Computed values

With DFT-PBEsol, we obtain for CsCl-type RuZr (ε_biax = +3% in the (001) plane, all other strains zero) a ⟨dNN⟩ of 2.855 Å, a minimum first-shell distance around Zr of 2.855 Å and a distance from zirconium to the furthest atom in its first coordination sphere of 2.855 Å. Calculations on CaCuO2 in P4/mmm (at 5 GPa) with PET-OMAD-S (machine-learned potential) yield a lowest optical phonon frequency at Γ (imaginary shown as negative) of 145.4 cm^-1. In the lab, Nb2N (phase not stated) shows a formation enthalpy of -59.9 kcal/mol (298 K). With DFT (r2SCAN), we obtain for diniobium nitride in P63/mmc a formation energy per atom of -0.8 eV/atom. With DFT (r2SCAN), we obtain for EuB3O6 in R3 a computed Eg (direct) of 0.28 eV. In experiments on unstrained GeTe (R3m), the optical gap is 0.8 eV (crystalline, approximate absorption edge, probably Burstein-shifted above the true gap). With PBE0@PBE, we obtain for alpha-GeTe in R3m (+0.75% biaxial strain in the (0001) plane) a computed band gap of 1.3 eV. Calculations on Li2HfO3 in C2/c with r2SCAN0 yield a computed band gap of 7.2 eV. Calculations on LaPd2Be2C in I4/mmm with DFT (r2SCAN) yield a V/N of 15 Å³ per atom. Calculations on LaGdAl4 in F-43m with DFT (r2SCAN) yield a magnetic moment per atom of 1.3 Bohr magnetons per atom. Experiment gives InPS4 (I-4) a volume of 23.87 Å³/atom (diffraction). With PET-MAD-S 1.6 (machine-learned potential), we obtain for InPS4 in I-4 a V/N of 25 Å³ per atom. With r2SCAN+D4, we obtain for ordered W0.5Mo0.5O3 in Pm (remark: or more) a heaviest principal electron mass of 50 m_e and a largest principal effective mass of holes of 50 m_e. With hybrid DFT (HSE06), we obtain for Ba2RhIrN2 in C2/m a computed Eg (direct) of 0.22 eV. Calculations on intermetallic HfZrCu in Fmmm with DFT (r2SCAN) yield a V/N of 19 Å³ per atom. Calculations on NaLiCrO4 (sodium lithium chromium oxide) in Imma with r2SCAN, of the electrons alone yield a real part of the refractive index of 1.783 and a birefringence δ of 0.065. With r2SCAN+rVV10, we obtain for HgAu2(CN)4 in C222 a crystal density of 6.11 g/cm³, an energy relative to competing phases of 536 meV/atom and a cohesive energy (E_coh) of 4.79 eV/atom. With DFT (r2SCAN), we obtain for intermetallic PdHg4 in Im-3m an electron-phonon resistivity at 300 K of 26 μΩ·cm. Calculations on BeGeN2 in Pna21 with DFT (r2SCAN) yield a formation energy per atom of -0.8 eV/atom. With EAM (force field), we obtain for purple plague (AuAl2) (biaxially strained by +2% in the (001) plane) a strain-induced change in total energy of -3.388 meV/atom and a direction-averaged in-plane stress σip (positive for tension) of -1.026 GPa. Calculations on Ru5Zn2Se10S2 in Pca21 with DFT (r2SCAN) yield a rigidity modulus of 82 GPa and an E-modulus of 202 GPa. Calculations on TiTaMoO6 (titanium tantalum molybdenum oxide) in P-31m (transition: Néel) with PBE force theorem, mean field yield a T_N (MFA, magnetic force theorem) of 775 K. Calculations on LiTl2TaS4 in I-4 with DFT-PBE yield a crystal density of 5.34 g/cm³, an energy relative to competing phases of 35 meV/atom and a cohesive energy (E_coh) of 4.08 eV/atom. With DFT (r2SCAN), we obtain for Co4Mn4SiP3 in Pm a formation energy per atom of -0.6 eV/atom. In experiments on unstrained SiC (β (cubic, 3C), F-43m), the band gap is 2.3 eV. With DFT (r2SCAN), we obtain for zinc-blende silicon carbide (ε_biax = +3% in the (110) plane, all other strains zero) a computed band gap of 1.5 eV. Experiment gives Na2Te (Fm-3m) a volume of 32.42 Å³/atom (diffraction). Calculations on antifluorite sodium telluride with DFT (r2SCAN) yield a V/N of 32 Å³ per atom. Calculations on ZrTi2Si2 (zirconium titanium silicide) in I4/mmm with DFT (r2SCAN) yield a crystal density of 4.83 g/cm³, a cohesive energy (E_coh) of 5.58 eV/atom and a density of states at the Fermi level of 0.62 per eV per atom. Calculations on ThIr3P (thorium iridium phosphide) in I4mm with DFT-PBEsol yield a magnetic moment per atom of 0.0 Bohr magnetons per atom. With DFT-PBEsol, we obtain for intermetallic PdCd in P4/mmm a lowest optical phonon frequency at Γ (imaginary shown as negative) of 149.4 cm^-1. With DFT-PBE, we obtain for hexagonal vanadium diboride a DOS near EF (about ±0.2 eV) of 0.418 states/eV per atom and a mean Fermi velocity ⟨vF⟩ of 4.830 10⁵ m/s. With DFT (r2SCAN), we obtain for La3PtSi6 (lanthanum platinum silicide) in Cmcm a magnetic moment per atom of 0.0 Bohr magnetons per atom. With DFT-PBEsol, we obtain for GaB2N2P in P3m1 (remark: doubtful) an ε∞ (isotropic average) of 7.197 and a n∞ (orientational average) of 2.683. With G0W0 with spin-orbit coupling, we obtain for Ca2SbI in R-3m a computed band gap of 2.2 eV. With DFT (r2SCAN), we obtain for Al3PAs2 in P3m1 (ε_biax = +2% in the (10-10) plane, all other strains zero) a hole conductivity effective mass (directional harmonic mean) of 0.298 m_e. With DFT (r2SCAN), we obtain for CaNiZnSi2 in I-4m2 a crystal density of 4.54 g/cm³, an energy relative to competing phases of 30 meV/atom, a cohesive energy (E_coh) of 4.00 eV/atom and a density of states at the Fermi level of 0.34 per eV per atom.